Simulation summary

| Compound | Symmetry | Functional | r2SCAN phonon thermal conductivity in the a direction at 300 K from Boltzmann transport theory [W/(m K)] | Phonon thermal conductivity along b at 300 K from r²SCAN Boltzmann transport calculations [W/(m K)] | Lattice thermal conductivity along [001] at 300 K obtained by solving the BTE with r2SCAN force constants [W/(m K)] | MFP below which phonons contribute 50% of κ_lat at 300 K (r²SCAN, BTE) [nm] | Average lattice thermal conductivity κL at 300 K without isotope scattering (Boltzmann transport equation, r2SCAN) [W/(m K)] | 4ph scattering rate Γ_4ph normalised by the total rate for heat-carrying modes at 300 K (BTE with r2SCAN force constants) [%] | measured |
|---|---|---|---|---|---|---|---|---|---|
| RbScO2 (rubidium scandium oxide) | P63/mmc | r²SCAN | 9.99 | 9.99 | 7.10 | 17.5 | 9.11 | 8.0 | - |
| chalcopyrite AgGaTe2 | - | r²SCAN | 1.69 | 1.69 | 1.73 | 70.9 | 1.71 | 24.0 | thermal conductivity 1 W/(m K) (chalcopyrite, 300 K), thermal conductivity 1.7 W/(m K) (polycrystal, 300 K) |
| ordered Mg0.5Hg0.5Te | R3m | r²SCAN+rVV10 | 1.77 | 1.77 | 1.13 | 16.8 | 1.57 | 34.0 | - |
| Sr6N3I2Br | P-3m1 | r²SCAN | 3.37 | 3.37 | 1.72 | 12.0 | 2.83 | 9.1 | - |
| Cu2InGaS4 | I-4 | r²SCAN | 8.08 | 8.08 | 7.57 | 163.0 | 7.94 | 14.4 | - |
| CdZnTe2 | I-42d | r²SCAN+rVV10 | 5.53 | 5.53 | 5.08 | 168.4 | 5.45 | 21.0 | Cd0.5Zn0.5Te (alloy, F-43m): thermal conductivity 2.473 W/(m K) (295 K, photopyroelectric diffusivity and effusivity) |
| scheelite-type ZrGeO4 | - | r²SCAN | 15.15 | 15.15 | 9.52 | 33.7 | 13.57 | 1.9 | - |
| tetragonal AgGaS2 | - | r²SCAN+rVV10 | 0.99 | 0.99 | 0.85 | 6.1 | 0.95 | 34.9 | thermal conductivity 1.5 W/(m K) (in the basal plane, 300 K), thermal conductivity 1.4 W/(m K) (along c, 293 K) |